DFT results

## tetragonal ZrAgAl₂ (#123)
r²SCAN results
rigidity modulus: 64.4 GPa
Young's modulus (Y): 162 GPa
lateral contraction ratio ν: 0.26
calculated density: 5.95 g/cm³
K: 113 GPa
universal elastic anisotropy index: 0.32

## hexagonal Ba₃(BO₃)As (#194), iron atom occupying a barium lattice site (Fe(Ba)), Wyckoff site 2b, x = 0, y = 0, z = 0.25
r2SCAN with HSE06 band edges results
(0/−1) CTL above the VBM: 1.69 eV
(0/−1) CTL below the CBM: 0.60 eV
(−1/−2) CTL above the VBM: 2.14 eV

## cubic ZrB₁₂(110)/rhombohedral BiI₃(011̄2)
r2SCAN+rVV10 results
shortest nearest-neighbor distance across the interface: 2.26 Å
dipole potential step across the interface: -0.804 eV

## Ra3SrS4 (Cmmm)
r2SCAN+rVV10 results
S 3p orbital occupancy per atom: 5.5
sulfur 3p band centre (filled states only, valence band top at zero): -0.82 eV

## monoclinic ZrTaSnSe₆ (#8), 2D slab, 2 monolayers
r2SCAN+D3(BJ) results
average nearest-neighbor distance: 2.630 Å
distance between the outermost atomic planes: 9.403 Å
mean interlayer distance: 6.173 Å

## cubic Al(111)/hexagonal LaGa₂(0001)
r2SCAN+rVV10 results
work of separation (WoS): 2.14 J m-2
shortest nearest-neighbor distance across the interface: 3.09 Å
work function difference (Al minus LaGa₂): 0.67 eV

## hexagonal CaZnGe (#194), electron carriers
r2SCAN + spin-orbit coupling results
remark: The undoped crystal's own electrons and holes change the coefficient by 10 μV/K or more up to 10²¹ per cm³ at 300 K, up to 10²¹ at 600 K and up to 10²¹ at 900 K, and the second set's often at heavier doping and lower temperature too. Those values hang on the overlap, and on giving electrons and holes the same relaxation time. r2SCAN can close a real gap. HSE06 gives these bands no gap
largest ratio of power factor to scattering time at 300 K: 22 ×10¹⁰ W/(m K² s)
largest ratio of power factor to scattering time at 600 K: 58 ×10¹⁰ W/(m K² s)
largest ratio of power factor to scattering time at 900 K: 74 ×10¹⁰ W/(m K² s)

## tetragonal Sc₄Pd₃Al (#123)
r²SCAN results
ε″ (interband, 3 eV): 6.6
ε″ (interband, 5 eV): 12

## I41/amd Sn(100) on Cmcm Y3Ge4(001)
r2SCAN+rVV10 results
work of separation (WoS): 1.44 J m-2
shortest nearest-neighbor distance across the interface: 2.77 Å
work function difference (Sn minus Y₃Ge₄): 1.05 eV

## tetragonal Fr₂MoOCl₅ (#107)
HISS results
single-crystal elastic constant C33: 16.60 GPa
single-crystal elastic constant C44: 5.93 GPa
maximum local spin moment: 0.495 μB
VRH Poisson's ratio: 0.279
v_L (polycrystal): 1.946 km/s
v_t (polycrystal): 1.077 km/s

## tetragonal AuI(001)/cubic InP(110), lattice match 2
r2SCAN+rVV10 results
work of separation (WoS): 0.201 J m-2
shortest nearest-neighbor distance across the interface: 3.43 Å
dipole potential step across the interface: -0.203 eV

## hexagonal Mo₂TeSe₃ (#187)
HSE results
computed min. direct gap: 1.04 eV
computed SOC-corrected band gap: 0.86 eV
computed minimum direct band gap with spin-orbit coupling: 0.86 eV
experiment: Mo2TeSe3 (alloy, P63/mmc): optical gap 1.42 eV (1 layer, photoluminescence peak)

## tetragonal NbTe₄(100)/tetragonal CrO₂(110)
r2SCAN+rVV10 results
work of separation (WoS): 0.843 J m-2
shortest nearest-neighbor distance across the interface: 1.99 Å
work function difference (NbTe₄ minus CrO₂): -1.23 eV

## tetragonal Rb₂CaH₄(001) on a tetragonal CaO₂(001) substrate
r2SCAN+rVV10 with HSE06 band edges results
band offset VBM(Rb₂CaH₄) − VBM(CaO₂): 0.69 eV

## monoclinic zirconia (#14), calcium atom occupying a zirconium lattice site complexed with a titanium atom occupying a zirconium lattice site (Ca(Zr)–Ti(Zr))
r²SCAN results
remark: the host may rearrange around Ca_Zr–Ti_Zr(+1); a lower state of Ca_Zr–Ti_Zr(+1) may be missing; the host may rearrange around Ca_Zr(0)
E_bind (positive = bound) for (Ca(Zr)-Ti(Zr))• from Ca(Zr)× + Ti(Zr)•: 0.88 eV

## AgIn2SbTe2 (Cmc21)
HSE06 + spin-orbit coupling results
undoped thermopower at 300 K with ∇T along a: -593 μV K⁻¹
undoped thermopower at 600 K with ∇T along a: -336 μV K⁻¹
undoped thermopower at 900 K with ∇T along a: -269 μV K⁻¹
Seebeck coefficient along b at zero doping and T = 300 K: -396 μV K⁻¹
Seebeck coefficient along b at zero doping and T = 600 K: -241 μV K⁻¹
Seebeck coefficient along b at zero doping and T = 900 K: -197 μV K⁻¹